First-principles data

Task: estimate the r²SCAN with HSE06 band edges result for lithium on the calcium site in breyite (CaSiO₃) [#2] (2i Wyckoff site with reduced coordinates (0.41, 0.77, 0.35)).
Answer: zero phonon line (electron capture at charge 0) 4.98 eV, relaxation energy (electron capture at charge 0) 1.33 eV, mean phonon energy (electron capture at charge 0) 75 meV, lower bound on the Huang Rhys factor (electron capture at charge 0) 17.6, classical barrier to nonradiative capture (electron capture at charge 0) 2.51 eV and emission peak if radiative (electron capture at charge 0) 3.65 eV

Task: estimate the r2SCAN meta-GGA result for TlSn2(PO4)3 [R-3c].
Answer: bulk over shear modulus 2.43, longitudinal sound speed 6.49 km/s, transverse sound speed 3.34 km/s, mean sound speed 3.74 km/s, Debye temperature 463 K and minimum lattice thermal conductivity 1.3 W/(m K)

Task: estimate the r2SCAN meta-GGA result for La₄PtN₂ [#63].
Answer: electrons per atom (filled shells, La 5d) 1.8, band centre from the Fermi level (filled shells, La 5d) -2.27 eV, electrons per atom (filled shells, La 4f) 0.2, band centre from the Fermi level (filled shells, La 4f) -2.25 eV, electrons per atom (filled shells, Pt 5d) 8.9 and band centre from the Fermi level (filled shells, Pt 5d) -3.55 eV

Task: estimate the HSE06 hybrid DFT result for CsInAl₂Cl₈ [#148].
Answer: calculated band gap 5.07 eV

As measured, CuCr2S4 (Fd-3m) has a saturation moment per atom of 0.654 μB (normal spinel).
Task: estimate the r2SCAN meta-GGA result for spinel CuCr₂S₄.
Answer: magnetisation 0.50 T and spin polarisation at Fermi level 61 %

Task: estimate the r2SCAN meta-GGA result for Ti6Nb3Mn12AlSn2 [P-3m1].
Answer: formation energy -0.11 eV/atom

Q: What does r²SCAN+rVV10 give for glassy Se₄₇Sb₄₂As₁₁ (remark: a learned potential made the glass)?
A: The harmonic heat capacity (500 K) is 0.255 J/(g K) and the harmonic heat capacity (600 K) is 0.256 J/(g K).

Task: estimate the r2SCAN meta-GGA result for CaEuPd₄Tl₂ [#187].
Answer: electrons per atom (filled shells, Tl 6s) 1.4, band centre from the Fermi level (filled shells, Tl 6s) -7.03 eV, electrons per atom (filled shells, Tl 6p) 2.0 and band centre from the Fermi level (filled shells, Tl 6p) -2.68 eV

Q: What does r²SCAN+rVV10 give for NiV₂Se₅ [#63]?
A: The mean Bader basin volume (Ni) is 11.8 Å³, the mean Bader basin volume (V) is 9.5 Å³ and the mean Bader basin volume (Se) is 26.2 Å³.

Q: What does SCAN+rVV10 give for TiSnS₂Se₂ [#164]?
A: The formation energy is -0.89 eV/atom.

Task: estimate the r²SCAN+rVV10 with HSE06 band edges result for orthorhombic KO(010) contacted by face-centered cubic Au(100) (remark: this method failed a lab check: a barrier's change between two metals on one substrate).
Answer: electron barrier 3.27 eV and hole barrier 0.967 eV

Q: What does r²SCAN + SOC give for Fr₂HF [#141]?
A: The valence spin splitting is 0.00 meV, the valence spin splitting coefficient α is 0.00 eV Å, the conduction spin splitting is 0.00 meV and the conduction spin splitting coefficient α is 0.00 eV Å.

Q: What does r²SCAN+rVV10 give for Ag2MgI4 [I-4]?
A: The bulk modulus is 19 GPa.

Q: What does r2SCAN meta-GGA give for IrPd₂Pt [#99]?
A: The sizes of spin moments (with spin-orbit coupling, Ir) is 0.09 μB, the sizes of spin moments (with spin-orbit coupling, Pd) is 0.05 μB, the sizes of spin moments (with spin-orbit coupling, Pt) is 0.04 μB and the net spin moment (with spin-orbit coupling) is 0.22 μB per formula unit.

Q: What does r²SCANh give for SrGa₂O₃Cl₂ [#147]?
A: The magnetic moment is 0.00 μB/atom.

Q: What does r²SCAN+rVV10 give for a Ru(0001) coating on Bi₂O₃(010)?
A: The spacing is 1.45 Å.

Q: What does r2SCAN meta-GGA give for Ti₆SiSb₂ [#189]?
A: The states at the Fermi level is 0.41 per eV per atom.

Task: estimate the r²SCAN+rVV10 result for Hg₂GeO₄ [#70].
Answer: calculated least direct gap 1.48 eV and calculated band gap with spin-orbit coupling 1.37 eV

Task: estimate the r²SCAN + SOC result for holes in kotoite-type Cd₃(BO₃)₂.
Answer: Seebeck coefficient at 900 K (doping 1e+18 per cm³) 733 μV/K, Seebeck coefficient at 900 K (doping 1e+19 per cm³) 535 μV/K, Seebeck coefficient at 900 K (doping 1e+20 per cm³) 339 μV/K and Seebeck coefficient at 900 K (doping 1e+21 per cm³) 164 μV/K

Task: estimate the r2SCAN meta-GGA result for ScHf5Si4 [P4/m].
Answer: largest atomic moment 0.16 μB, magnetisation 0.05 T and size of the spin polarisation at Fermi level 0.00 %

Task: estimate the r²SCAN with HSE06 band edges result for a sulfur interstitial in CuScS₂ [#156] (Δμ at the growth limit of lowest defect ΔHf) (remark: further charges may be stable).
Answer: formation energy with Fermi level at valence band top (charge 0) 2.46 eV, formation energy with Fermi level at valence band top (charge -1) 4.70 eV and formation energy with Fermi level at valence band top (charge -2) 5.72 eV

In experiments on ZrNiSn (F-43m), the thermal conductivity is 18 W/(m K) (single crystal, 295 K, total conductivity).
Q: What does r²SCAN+rVV10 give for half-Heusler ZrNiSn (temperature: 300)?
A: The lattice thermal conductivity along c at 300 K by the Boltzmann equation in r2SCAN is 18.72 W/(m K) and the rise in the lattice thermal conductivity in r2SCAN with dispersion forces at 300 K with one isotope of each element is 11.7 %.

Q: What does DFT (PBEsol) give for Pb₂TeCl₂ [#164]?
A: The elastic constant C13 is 33.98 GPa, the elastic constant C33 is 33.82 GPa, the elastic constant C44 is 25.57 GPa, the Poisson's ratio (Hill average) is 0.343, the longitudinal speed of sound in a polycrystal is 2.819 km/s and the transverse speed of sound in a polycrystal is 1.377 km/s.

Task: estimate the r2SCAN meta-GGA result for CsNpSbO6 [Imma].
Answer: volume 17.0 Å³/atom

Q: What does r²SCAN+rVV10 give for the monoclinic NbAs₂(10-1)/cubic CaTe(100) interface (remark: this method failed a lab check: work of separation)?
A: The work of separation is 0.568 J/m².

In the lab, K2PtCl6 (cubic, Fm-3m) shows a highest zone-centre phonon of 346 cm⁻¹ (powder, Raman and INS).
Task: estimate the DFT (PBEsol) result for K2PtCl6 [P4/mnc] (remark: without LO-TO splitting).
Answer: highest zone-center phonon 343 cm-1

Q: What does AM05 give for Rb₂SiH₅F [#107]?
A: The bulk modulus is 17 GPa.

Q: What does r2SCAN meta-GGA give for SrCoAl₄ [#191]?
A: The shear modulus is 49 GPa and the Young's modulus is 116 GPa.

Task: estimate the r²SCAN+rVV10 result for K₂TiGeS₅ [#36].
Answer: calculated band gap 1.28 eV

Task: estimate the r2SCAN meta-GGA result for Co₂BeGe [#225].
Answer: mean Bader basin volume (Co) 12.9 Å³, mean Bader basin volume (Be) 2.2 Å³ and mean Bader basin volume (Ge) 12.5 Å³

Q: What does HSE06 + SOC give for holes in SrAg₂GeSe₂S₂ [#5]?
A: The Seebeck coefficient at 300 K (doping 1e+18 per cm³) is 380 μV/K, the Seebeck coefficient at 300 K (doping 1e+19 per cm³) is 192 μV/K and the Seebeck coefficient at 300 K (doping 1e+20 per cm³) is 59 μV/K.

Q: What does r2SCAN meta-GGA give for Hf3Zr4P8 [C2/m]?
A: The states at the Fermi level per eV per atom of its element (Hf 5d) is 0.49, the states at the Fermi level per eV per atom of its element (Zr 4d) is 0.64 and the states at the Fermi level per eV per atom of its element (P 3p) is 0.12.